When ScVFe4 [F-43m] is calculated with DFT-r2SCAN, the bulk modulus K is 127 GPa.

When C5H14N2O7Se2V [P2_1] is calculated with r2SCAN+rVV10, the energy above the hull (EAH) is 220 meV/atom, the E_coh is 4.23 eV/atom and the ρ is 2.40 g/cm3.

We ran r2SCAN+U and HSE06 on NiMg14CuO16 [P4/mmm] and found that its vibrational frequency with the highest IR intensity is 403 cm⁻¹, its infrared intensity I_IR of the strongest IR-active phonon is 9712 km/mol, its sum of infrared (IR) band intensities is 19011 km/mol and its maximum polar LO phonon wavenumber is 706 cm⁻¹.

When Cu2Ba5 [C2/c] is calculated with DFT-r2SCAN, the magnetic moment at the Cu site is 0.05 μ_B.

We ran DFT-r2SCAN on Nb2TiGe [Cmcm] and found that its modulus of rigidity is 60.2 GPa, its Young's modulus is 160 GPa, its Poisson's ratio (μ) is 0.33, its ρ is 7.36 g/cm3, its hydrostatic bulk modulus is 155 GPa and its universal anisotropy index A^U is 0.87.

When Bi2Sb2Te3S3 [Pm] is calculated with rVV10, the E_f is -0.26 eV/atom.

When hole-type charge carriers in Li3GaB2O6 [P-1] is calculated with HSE06+SOC (remark: The holes are so heavy that they may hop rather than move in bands, which the calculation assumes), the thermopower at room temperature for a doping level of 1e+18 cm⁻³ is 737 μV/K, the thermopower at room temperature for a doping level of 1e+19 cm⁻³ is 538 μV/K, the thermopower at room temperature for a doping level of 1e+20 cm⁻³ is 340 μV/K and the thermopower at room temperature for a doping level of 1e+21 cm⁻³ is 144 μV/K.

When pyrochlore Ru2Cd2O7 is calculated with DFT-HSE06, the theoretical electronic band gap is 1.49 eV.

We ran DFT-r2SCAN on AlGa3Hf3 [Cmcm] and found that its cell volume per atom is 17.9 Å3/atom.

When Th2NAsO [Cm] is calculated with DFT-r2SCAN, the electron effective mass is 0.75 m0.

When electrons in the conduction band of ordered Hf0.5Zr0.5O2 [I4_1/a] is calculated with r2SCAN+SOC, the maximum PF/τ at room temperature with a Seebeck coefficient of at least 100 μV/K in magnitude is 5.1 ×10¹⁰ W/(m K² s).

When GaTe [R-3m] is calculated with r2SCAN+D3(BJ)-ATM, the theoretical smallest direct gap is 0.939 eV. In experiments on GaTe (P63/mmc), the smallest direct gap is 1.45 eV (film, optical transmission).